First-principles data

Mn2WSi (Ama2) by DFT-HSE06 (remark: doubtful: a missing or small moment may come from starting with too little spin, or none) => enthalpy of formation 0.81 eV/atom
HoBiCd2O6 (R3) by DFT-r2SCAN => enthalpy of formation -1.85 eV/atom
CrZr3N6 (Cmc21) by DFT-r2SCAN => enthalpy of formation -1.35 eV/atom
Fe0.5V0.5 (Im-3m), random substitutional alloy by DFT-r2SCAN => enthalpy of formation -0.04 eV/atom
L12 ScPt3 (Pm-3m) by MS2 => enthalpy of formation -1.06 eV/atom; vs measured: formation enthalpy = -380 kJ/mol
LaAu2Ag2 (I4/mmm) by DFT-PBEsol => enthalpy of formation -0.41 eV/atom
Ba2IrPd3Sb4 (P-4m2) by DFT-r2SCAN => enthalpy of formation -0.77 eV/atom
Co3AgCu2 (P3m1) by DFT-PBEsol => enthalpy of formation 0.23 eV/atom
CaGeS2O8 (R-3m) by MACE-MPA-0 (machine-learned potential) => enthalpy of formation -1.77 eV/atom
Hf2SnS4Se2 (Cm) by r2SCAN+D3(BJ) => enthalpy of formation -1.31 eV/atom
Hg2Zn5STe6 (R3m) by DFT-PBEsol => enthalpy of formation -0.33 eV/atom
Rb3CuPd2F9 (C2/m) by DFT-r2SCAN => enthalpy of formation -2.21 eV/atom